First-principles data

PBEsol, quasi-harmonic to first order, at constant pressure, with the electrons' part, if any gives N2 Re1 [P2<sub>1</sub>/c] a constant-pressure heat capacity at 300 K calculated with PBEsol of 46.2 J/(mol K).
r²SCAN predicts that Al6 Fe5 Rh1 [Cmmm] has an energy above the convex hull of 35 meV/atom, a cohesive energy of 4.56 eV/atom, a density of states at the Fermi level of 0.28 per eV per atom, a bare Sommerfeld coefficient of 7.8 mJ/(mol K²) and a ρ of 5.94 g/cm³.
r²SCAN+rVV10 gives amorphous Si57C43 at 2.589 g/cm³ (remark: a learned potential made the glass) a vibrational entropy S<sub>vib</sub> at 300 K of 1.47 k_B per atom and a zero-point vibrational energy of 91.4 meV/atom.
PBEsol+DMFT predicts that a (10-11)-oriented surface of Fe6 V7 [R-3m] (4.0 Å film) has an electronic specific-heat coefficient γ of 214.1 mJ/(mol K²).
r²SCAN predicts that Mo6 Ti1 V1 [P4/mmm] has an energy above the convex hull of 26 meV/atom, a cohesive energy of 5.50 eV/atom, a density of states at the Fermi level of 0.55 per eV per atom, a bare Sommerfeld coefficient of 10.32 mJ/(mol K²) and a ρ of 9.17 g/cm³.
r²SCAN predicts that Al1 Ga2 In2 P5 [I-4m2] has an average linear thermal expansion coefficient at 300 K of 4.156 10⁻⁶/K, a Grüneisen coefficient at a temperature of 300 K of 0.613, an isobaric heat capacity at 300 K of 218.9 J/(mol K) and an entropy at 298.15 K of 276.3 J/(mol K).
r²SCAN+rVV10 predicts that C1 S3 Tl2 [C2/c] has a S<sub>vib</sub>(50 K) of 60.6 J/(mol K), a S<sub>vib</sub>(100 K) of 117.0 J/(mol K), a S<sub>vib</sub>(200 K) of 189.6 J/(mol K), a S<sub>vib</sub>(298 K) of 237.6 J/(mol K), a S<sub>vib</sub>(600 K) of 331.8 J/(mol K) and a S<sub>vib</sub>(1000 K) of 405.6 J/(mol K).
PBEsol+DMFT gives Mo1 Nb1 Se8 Ti2 [Cm] an electronic specific-heat coefficient γ of 34.27 mJ/(mol K²).
r²SCAN gives C2 Mn1 Nb4 S4 [P2/m] an energy above the convex hull of 11 meV/atom, a cohesive energy of 6.14 eV/atom, a density of states at the Fermi level of 0.29 per eV per atom, a bare Sommerfeld coefficient of 7.5 mJ/(mol K²) and a ρ of 5.66 g/cm³.
r²SCAN predicts that Ga2 Hf6 Pd1 [P-62m] has an energy above the convex hull of 41 meV/atom, a cohesive energy of 5.77 eV/atom, a density of states at the Fermi level of 0.73 per eV per atom, a bare Sommerfeld coefficient of 15.48 mJ/(mol K²), a ρ of 12.28 g/cm³ and a SOC-corrected formation energy of -0.443 eV/atom.
PBEsol+DMFT gives Fe3 Ir1 Si4 [R3] an electronic specific-heat coefficient γ of 32.720 mJ/(mol K²).
PBEsol+DMFT predicts that Ga1 Ru1 Zr1 [Imma] has an electronic specific-heat coefficient γ of 7.965 mJ/(mol K²).
r²SCAN gives Ni-substituted PtAl (2 of 12 Pt sites) an excess volume relative to the pure elements of -6.90 %, a formation energy relative to the pure elements of -1.031 eV/atom and a formation energy relative to competing phases of 0.0068 eV/atom.
r²SCAN gives Rh4ZnSi2 [P4/mmm] an energy above the convex hull of 9 meV/atom, a cohesive energy of 5.41 eV/atom, a density of states at the Fermi level of 0.31 per eV per atom, a bare Sommerfeld coefficient of 5.04 mJ/(mol K²) and a ρ of 9.37 g/cm³.
r²SCAN gives Ag2 Ge1 In1 S4 [I-4] an energy above the convex hull of 108 meV/atom, a cohesive energy of 3.31 eV/atom, a density of states at the Fermi level of 0.42 per eV per atom, a bare Sommerfeld coefficient of 7.84 mJ/(mol K²) and a ρ of 4.59 g/cm³.
r²SCAN predicts that LiF [Fm-3m] has a S<sub>vib</sub>(50 K) of 0.4 J/(mol K), a S<sub>vib</sub>(100 K) of 4.6 J/(mol K), a S<sub>vib</sub>(200 K) of 19.8 J/(mol K), a S<sub>vib</sub>(298 K) of 34.2 J/(mol K), a S<sub>vib</sub>(600 K) of 65.0 J/(mol K) and a S<sub>vib</sub>(1000 K) of 89.6 J/(mol K). Experimentally, it has a standard entropy of 35.9 J/(mol K) (cubic, 298 K).
GGA-PBEsol gives Cd1 Cu1 Ga1 S3 [Cm] a lowest zone-center optical phonon frequency (negative if imaginary) of 57.09 cm⁻¹, an average linear thermal expansion coefficient at 300 K of 6.445 10⁻⁶/K, a Grüneisen coefficient at a temperature of 300 K of 0.791, an isobaric heat capacity at 300 K of 136.80 J/(mol K) and an entropy at 298.15 K of 194.22 J/(mol K).
r²SCAN+rVV10 predicts that Br3 Ca1 K1 [Pnma] has an isochoric molar heat capacity at 50 K of 65.5 J/(mol K), an isochoric molar heat capacity at 100 K of 100.0 J/(mol K), an isochoric molar heat capacity at 200 K of 117.0 J/(mol K), an isochoric molar heat capacity at 298 K of 121.0 J/(mol K), an isochoric molar heat capacity at 600 K of 124.0 J/(mol K) and an isochoric molar heat capacity at 1000 K of 124.5 J/(mol K).
PBEsol+DMFT predicts that Ag1 Ni1 [P4/mmm] has an electronic specific-heat coefficient γ of 21.52 mJ/(mol K²).
r²SCAN predicts that CsCl-type LaIn has an average linear thermal expansion coefficient at 300 K of 12.86 10⁻⁶/K, a Grüneisen coefficient at a temperature of 300 K of 1.481, an isobaric heat capacity at 300 K of 50.68 J/(mol K) and an entropy at 298.15 K of 100.56 J/(mol K).
r²SCAN predicts that In1 Rh1 U1 [P-62m] has an energy above the convex hull of 20 meV/atom, a cohesive energy of 4.96 eV/atom, a density of states at the Fermi level of 0.99 per eV per atom, a bare Sommerfeld coefficient of 6.99 mJ/(mol K²), a ρ of 11.83 g/cm³ and a SOC-corrected formation energy of -0.548 eV/atom.
r²SCAN gives Rb4NaZn3F12 [Im-3m] an energy above the convex hull of 0.0 meV/atom, a cohesive energy of 3.70 eV/atom, a density of states at the Fermi level of 0.32 per eV per atom, a bare Sommerfeld coefficient of 15.2 mJ/(mol K²) and a ρ of 4.57 g/cm³.
PBEsol+DMFT predicts that cubic SrVO3 [Pm-3m] (+2.25% shear strain between [110] and [001]) has an electronic specific-heat coefficient γ of 7.850 mJ/(mol K²). Experiment gives SrVO3 (Pm-3m) a Sommerfeld coefficient of 8.2 mJ/(mol K²) (from about 0.5 to 20 K, by heat-pulse calorimetry, on a polycrystal).
r²SCAN predicts that Co1 La1 Sc3 [Pm-3m] has an energy above the convex hull of 53 meV/atom, a cohesive energy of 4.21 eV/atom, a density of states at the Fermi level of 0.98 per eV per atom, a bare Sommerfeld coefficient of 11.50 mJ/(mol K²) and a ρ of 4.49 g/cm³.
r²SCAN predicts that B1 Ir3 Mg3 Ni2 [P-62m] has an energy above the convex hull of 110 meV/atom, a cohesive energy of 4.97 eV/atom, a density of states at the Fermi level of 0.57 per eV per atom, a bare Sommerfeld coefficient of 12.15 mJ/(mol K²), a ρ of 11.03 g/cm³ and a SOC-corrected formation energy of -0.293 eV/atom.
r²SCAN, harmonic, at constant volume predicts that Mn2 Se4 Zn1 [Fd-3m] has a C<sub>v</sub> (r2SCAN, harmonic, T = 298 K) of 166.6 J/(mol K).
r²SCAN+rVV10, harmonic predicts that I2 La2 Po1 [P-3m1] has a maximum phonon frequency (r2SCAN) of 150 cm⁻¹, a vibrational contribution to the entropy at 298 K using the r²SCAN functional of 256.5 J/(mol K) and a frequency of the most unstable phonon mode in r2SCAN with van der Waals corrections (negative, or 0 if none is unstable) of 0 cm⁻¹.
r²SCAN gives Ir1 Pt5 Rh6 [Immm] an energy above the convex hull of 16 meV/atom, a cohesive energy of 5.70 eV/atom, a density of states at the Fermi level of 1.48 per eV per atom, a bare Sommerfeld coefficient of 42.0 mJ/(mol K²), a ρ of 17.16 g/cm³ and a SOC-corrected formation energy of -0.032 eV/atom.
r²SCAN+rVV10 predicts that Au1 Ba4 Rh1 Zn2 [P-6m2] has an energy above the convex hull of 18 meV/atom, a cohesive energy of 3.12 eV/atom, a density of states at the Fermi level of 0.56 per eV per atom, a bare Sommerfeld coefficient of 10.64 mJ/(mol K²), a ρ of 5.42 g/cm³ and a SOC-corrected formation energy of -0.387 eV/atom.
r²SCAN predicts that ErO(OH) [P21/m] has a S<sub>vib</sub>(50 K) of 4.8 J/(mol K), a S<sub>vib</sub>(100 K) of 17.6 J/(mol K), a S<sub>vib</sub>(200 K) of 46.8 J/(mol K), a S<sub>vib</sub>(298 K) of 72.0 J/(mol K), a S<sub>vib</sub>(600 K) of 127.2 J/(mol K) and a S<sub>vib</sub>(1000 K) of 172.0 J/(mol K).
r²SCAN+rVV10 predicts that Ba6 O1 Sb3 [Cmc2<sub>1</sub>] has an energy above the convex hull of 118 meV/atom, a cohesive energy of 3.95 eV/atom, a density of states at the Fermi level of 0.25 per eV per atom, a bare Sommerfeld coefficient of 5.9 mJ/(mol K²), a ρ of 4.58 g/cm³ and a SOC-corrected formation energy of -1.491 eV/atom.
PBEsol+DMFT gives Ge1 Hf1 Ru4 Zn2 [P4/mmm] an electronic specific-heat coefficient γ of 22.936 mJ/(mol K²).